1. Li-Ta-Ru compound LiTaRu₂ [Fm3̄m]: DFT-r2SCAN volume per atom 14 A^3/atom
2. Ti-Fe-Re compound Ti₄Fe₃Re [Im3̄m]: DFT-PBEsol polycrystalline longitudinal sound velocity 6.410 km s⁻¹, polycrystalline transverse sound velocity 3.480 km s⁻¹, Debye characteristic temperature from elastic data 491.0 K
3. ordered InP₀.₅Sb₀.₅ [P4̄m2]: DFT (LDA) elastic stiffness c44 33.90 GPa, Poisson's ratio (Voigt–Reuss–Hill average) 0.299, calculated Vickers hardness (empirical relation) 4.009 GPa, polycrystalline longitudinal sound velocity 4.094 km s⁻¹, polycrystalline transverse sound velocity 2.192 km s⁻¹, Debye characteristic temperature from elastic data 238.0 K
4. HfMo2 [Fd-3m]: DFT-r2SCAN formation energy per atom -0.2 eV per atom; vs experiment: formation enthalpy -0.06633 eV/atom (powder, high-temperature direct synthesis calorimetry)
5. potassium tin iodide [R3̄]: DFT-HSE06 calculated lowest direct bandgap 3.43 eV, calculated Eg (with SOC) 3.18 eV
6. Ti-Cu compound TiCu [P4/mmm], in the unit cell of TiGa: DFT-r2SCAN (remark: doubtful) B0 89 GPa
7. BeSO4 [I-4]: DFT-r2SCAN volume per atom 12 A^3/atom; vs experiment: volume 11.59 Å³/atom (diffraction)
8. cadmium thiocyanate [P2₁/c]: DFT-r2SCAN mass density 2.92 g/cm^3, decomposition energy (negative if stable) 336 meV per atom, cohesive energy 4.44 eV per atom
9. B₂C₂O₁₁Ta₂ [Cm]: r2SCAN+rVV10 total (electronic + ionic) dielectric constant 8
10. HfO2: the (−111) surface of monoclinic HfO2 with 3 F and 3 H added, structure 9e646b: PBEsol energy relative to the initial configuration -0.64 eV
11. Eu-Rh-Ga compound EuRhGa₂ [Cmcm]: DFT-r2SCAN (remark: the magnetic order is undecided) total magnetic moment per atom 1.7 μ_B/atom
12. Cs₂TlCoF₆ (cesium thallium cobalt fluoride) [Fm3̄m]: r2SCAN+U largest site-resolved magnetic moment 3.13 μB, spontaneous magnetization 0.00 T, energy of the lowest non-ferromagnetic order relative to the ferromagnetic state -8.7 meV per magnetic atom